First-principles data

Task: estimate the PET-OMat-S+D3(BJ) (machine-learned potential) result for O8TaTi2Y (#119) (remark: without LO-TO splitting).
Answer: highest optical phonon frequency at Γ 884 cm-1

Q: What does r2SCAN+rVV10 give for a film of cubic ScNiSb(100) on cubic gallium antimonide (100), lattice match 2?
A: The work of separation (WoS) is 2.17 J m⁻², the shortest nearest-neighbor distance across the interface is 2.54 Å and the interface dipole Δ is -0.553 eV.

Task: estimate the r2SCAN+rVV10 with HSE06 band edges result for cubic zinc selenide (110) deposited on cubic VFeSb(110).
Answer: valence band offset of ZnSe with respect to VFeSb -1.41 eV and conduction band offset of ZnSe with respect to VFeSb -0.509 eV

Q: What does r2SCAN give for 193Ir Mössbauer spectroscopy of Ir5MoTa4 (#123)?
A: The average isomer shift relative to Ir metal is 0.92 mm/s.

Task: estimate the r2SCAN+rVV10 result for AlGaNi2S5 (#164).
Answer: ρ 3.82 g/cm3, signed distance to the hull of all other phases (positive above) 11 meV/atom and atomisation energy per atom 4.35 eV/atom

Q: What does r2SCAN give for RbMgAlF6 (Imma)?
A: The formation energy relative to the convex hull is 0.0 meV/atom, the atomisation energy per atom is 4.99 eV/atom and the ρ is 3.37 g/cm3.

Task: estimate the r2SCAN+rVV10 result for BFMg2N2 (#187) (face: (0 0 1)).
Answer: A({0001})/A_total from the Wulff construction 36 %

Task: estimate the vdW-DF-C09 result for LiLuS2 (#166).
Answer: volume 19 Å³ per atom

Task: estimate the r2SCAN result for Zr6CAs (R-3).
Answer: ΔE_f -0.5 eV/atom

Task: estimate the rev-vdW-DF2 result for 1T-rhodium ditelluride (#164).
Answer: volume 24 Å³ per atom
Measurements on RhTe2 (Pa-3) find a volume of 22.27 Å³/atom (diffraction).

Q: What does r2SCAN give for aluminium vanadate (#12) (at 600 K)?
A: The lattice thermal conductivity (k_L) is 7.2 W/(m K), the lattice thermal conductivity κ_pure of isotopically pure material is 7.2 W/(m K), the lattice thermal conductivity including grain-boundary scattering (100 nm grains) is 5.4 W/(m K), the lattice heat diffusivity is 2.1 mm²/s, the volumetric heat capacity at constant volume is 3.47 MJ/(m³ K) and the heat-capacity-weighted phonon–phonon linewidth in per cent of frequency is 3.5.

Task: estimate the r2SCAN+rVV10 result for BiTe2Th3 (#123).
Answer: B_0 88 GPa

Task: estimate the optB86b-vdW result for ε-triiron nitride.
Answer: DOS within ~0.2 eV of E_F 0.866 states/eV per atom, spin polarization near E_F -37.41 % and highest spin moment of any atom 1.980 μB
Experimentally, it has an ordered moment of 2 μB (powder, for Fe, SQUID magnetometry).

Task: estimate the HSE06 + spin-orbit coupling result for electrons in the conduction band of cubic potassium fluorosilicate.
Answer: Seebeck coefficient α for a doping density of 1e+18/cm³ at 600 K -509 μV K⁻¹, Seebeck coefficient α for a doping density of 1e+19/cm³ at 600 K -312 μV K⁻¹ and Seebeck coefficient α for a doping density of 1e+20/cm³ at 600 K -135 μV K⁻¹

Q: What does r2SCAN give for Ba5Ca3Sr4 (#2)?
A: The minimum strontium–calcium bond distance d_min is 4.07 Å and the minimum barium–calcium bond distance d_min is 4.10 Å.

Q: What does r2SCAN+rVV10 with HSE06 band edges give for N on P's site in SrPTe3 (P21/c)?
A: The (2+/+) charge transition level above the VBM is 0.17 eV, the (2+/+) charge transition level below the CBM is 1.68 eV, the (+/0) charge transition level above the VBM is 0.38 eV, the (+/0) charge transition level below the CBM is 1.47 eV, the (0/−) charge transition level above the VBM is 1.32 eV and the (0/−) charge transition level below the CBM is 0.53 eV.

Q: What does PBEsol give for CSSc2 (#160) (-1% biaxial strain in the (0001) plane)?
A: The strain-induced change in total energy is 3.177 meV/atom and the mean in-plane stress (negative in compression) is -3.163 GPa.

Task: estimate the r2SCAN result for 121Sb Mössbauer spectroscopy of CuNiSb4 (#14).
Answer: average Mössbauer isomer shift (IS) referenced to InSb -1.46 mm/s

Q: What does LDA give for NaLiH4O2BrI (Pm) (at 4 GPa)?
A: The volume is 13 Å³ per atom.

Task: estimate the r2SCAN shifted to the HSE06 gap result for F6PdY (#2).
Answer: 589 nm refractive index along an indicatrix axis inclined at 46° to b 1.62, refractive index at 589 nm for light polarized at 29° to a 1.65 and principal index of refraction at λ = 589 nm with vibration direction 48° from c 1.68

Q: What does HSE06 give for an O8SeTe3(101) slab (#2) (Te-terminated, with O beneath, from the bulk band edges)?
A: The E_vac − E_VBM is 6.6 eV.

Task: estimate the PBEsol result for AuC4CuRb2 (#123) (1 + 1 superlattice).
Answer: average high-frequency dielectric constant 3.932, energy at which optical absorption first reaches 10 per micrometre 2.104 eV, 193 nm refractive index 1.552, optical constant k at λ = 193 nm 0.450 and mean long-wavelength refractive index 1.983

Task: estimate the r2SCAN+rVV10 result for Mn5S8 (#216).
Answer: volume 19 Å³ per atom

Task: estimate the r2SCAN+rVV10 shifted to the HSE06 gap result for C13H8N2O5 (#43).
Answer: a-axis refractive index at 589 nm 1.92, refractive index n along [010] at λ = 589 nm 1.80 and index of refraction along c at a wavelength of 589 nm 2.00

Task: estimate the HISS result for bismuth niobate (#36) (+2.25% uniaxial strain along [010]).
Answer: calculated direct band gap 4.512 eV, strain-induced change in total energy 2.415 meV/atom and uniaxial tensile stress (negative in compression) 2.550 GPa
In experiments on unstrained BiNbO4 (P-1), the band gap is 3.36 eV (powder, diffuse reflectance).

Task: estimate the r2SCAN+rVV10 result for CaInTe2 (#123).
Answer: unscreened intraband plasma energy 4.27 eV, minimum unscreened ħω_p over polarizations 3.46 eV, energy of the lowest plasmon mode 1.35 eV, interband threshold energy E_ib 1.56 eV, above-plasmon transparency window width 0.21 eV and absorptance averaged over the solar spectrum in the opaque limit 59 %

Task: estimate the r2SCAN result for the (101) surface of LaCuMgSe3 (P21/m) (ending in Se over Mg).
Answer: outward relaxation of surface Se atoms relative to the slab center -0.05 Å

Q: What does r2SCAN give for Ba3Ge2Zn2 (#71)?
A: The B_0 is 34 GPa.

Q: What does r2SCAN give for Sr2MgRh3As4 (P-4m2)?
A: The optical dielectric constant (real part, 633 nm) is -5.3 and the imaginary part of the dielectric constant at a wavelength of 633 nm is 7.8.

Task: estimate the r2SCAN with the coupling to phonons result for InNi5Sc12 (#71).
Answer: r2SCAN Sommerfeld coefficient 64.65 mJ/(mol K²)

Q: What does r2SCAN give for MgO2Zn (#166) (at 300 K)?
A: The heat-carrier mean free path (median) is 15 nm, the median group velocity of heat-carrying phonons is 4.1 km/s and the median lifetime of the phonons responsible for heat conduction is 4.3 ps.

Q: What does r2SCAN give for Mo2RuAl (Immm)?
A: The 4d-projected electron count per Mo site in the occupied bands is 5.2, the barycentre of the filled part of the Mo 4d band referenced to the Fermi energy is -3.01 eV, the 4d-projected electron count per Ru site in the occupied bands is 7.4, the barycentre of the filled part of the Ru 4d band referenced to the Fermi energy is -3.00 eV, the 3p-projected electron count per Al site in the occupied bands is 2.2 and the barycentre of the filled part of the Al 3p band referenced to the Fermi energy is -3.65 eV.